Calculated properties

- RbScVCl6 (space group P-31c): r2SCAN+U+rVV10 total magnetic moment per atom 0.33 Bohr magnetons per atom
- Li2MnP2O7 (space group P21/c): r2SCAN+U total magnetic moment per atom 0.42 Bohr magnetons per atom
- CuF2 (space group P42/mnm): r2SCAN+U total magnetic moment per atom 0.00 Bohr magnetons per atom
- FeCo2Pt2Pd3 (space group I4mm), 1 + 1 superlattice: DFT-LDA total magnetic moment per atom 1.01 Bohr magnetons per atom
- CoPt3 (space group Cmmm): DFT (r2SCAN) total magnetic moment per atom 0.77 Bohr magnetons per atom [observed: Co0.25Pt0.75 (Pm-3m): saturation moment per atom = 0.7 μB]
- CoSb2F12 (space group P-1), free-standing 2D crystal, 2-layer: GAM total magnetic moment per atom 0.20 Bohr magnetons per atom
- NaDyCu6O8 (space group Pm-3): r2SCANh (remark: 4f moments left out) total magnetic moment per atom 0.00 Bohr magnetons per atom
- Y12ScIn3 (space group P4/mmm): DFT (r2SCAN) total magnetic moment per atom 0.39 Bohr magnetons per atom